DFT results

Within r2SCAN meta-GGA, LuY2Au6 in I4/mmm is found to have a net spin moment of 0.00 Bohr magnetons per atom.
Within HSE06 hybrid DFT, tetragonal AgAuZr in I4mm, no. 107 is found to have a calculated bandgap energy of 0.00 eV.
Within r2SCAN meta-GGA, monoclinic Ti2O9P2 in C2/m, no. 12 is found to have an elastic stiffness C11 of 180 GPa, an elastic stiffness C12 of 89.9 GPa, an elastic stiffness C13 of 21.3 GPa, an elastic stiffness C22 of 408 GPa, an elastic stiffness C23 of 68.1 GPa and an elastic stiffness C33 of 146 GPa.
Within r2SCAN-L, orthorhombic silver indium ditelluride (AgInTe2) in Pmn2_1, no. 31 is found to have a density of states within about 0.4 eV of the Fermi energy of 0.084 states/eV per atom.
Within PET-OMat-S (machine-learned potential), cubic rubidium calcium hydride (RbCaH3) in Pm-3m, no. 221 (under biaxial strain of +0.8% in the (001) plane) is found to have a cell volume per atom of 19.0 Å³ per atom. As measured, unstrained RbCaH3 (Pm-3m) has a volume of 18.80 Å³/atom (diffraction).
SrNbO2N in Ima2 was studied in r2SCAN+SOC (remark: The undoped crystal's own electrons and holes change the coefficient by 10 μV/K or more up to 10¹⁹ per cm³ at 900 K, and the second set's often at heavier doping and lower temperature too. Those values hang on the gap, and on giving electrons and holes the same relaxation time. r2SCAN usually makes a gap too narrow. HSE06 gives these bands a gap of 1.37 eV), where its intrinsic S at 600 K equals -178 μV/K and its intrinsic S at 900 K equals -131 μV/K.
Within r2SCAN+U+rVV10, triclinic TiK2RbCl6 in P1, no. 1 is found to have a Ti quadrupolar coupling constant CQ (absolute value) of 54.1 MHz and a highest-frequency Ti NQR line of 11.6 MHz.
trigonal ZnRhKH6 in P312, no. 149 was studied in r2SCAN meta-GGA, where its electron DOS effective mass equals 1.3 mₑ, its effective density of states in the conduction band at room temperature equals 3.9e+19 per cm³, its energy of the next conduction band above the lowest one equals 1.94 eV, its hole eff. mass equals 0.98 mₑ, its hole DOS effective mass equals 1.7 mₑ and its effective density of states for holes at room temperature equals 5.7e+19 per cm³.